PET-MAD-S 1.6 (machine-learned potential) run on TiMoGe2Si2 in F222 finished: volume = 14.3 Å³ per atom
MACE-MPA-0 (machine-learned potential) run on hexagonal TbH3O3 in P63/m finished: volume = 9.0 Å³ per atom [expt.: volume = 8.86 Å³/atom (diffraction)]
DFT (PBEsol) run on LiAg4Cu in Amm2 finished: volume = 15.5 Å³ per atom
HSE06 hybrid DFT run on Al8Sn in I4/mmm finished: volume = 17.6 Å³ per atom
r2SCAN meta-GGA run on Ga4Al in C2/m finished: volume = 17.3 Å³ per atom
r2SCAN meta-GGA run on MgZnGa in P63/mmc finished: volume = 17.3 Å³ per atom
r2SCAN+rVV10 run on Cu3WSe5 in P-421m finished: volume = 22.7 Å³ per atom
r2SCAN+rVV10 run on BaSn2S3 in Pm finished: volume = 26.7 Å³ per atom [expt.: BaSn2S3 (P21/m): volume = 26.70 Å³/atom (diffraction)]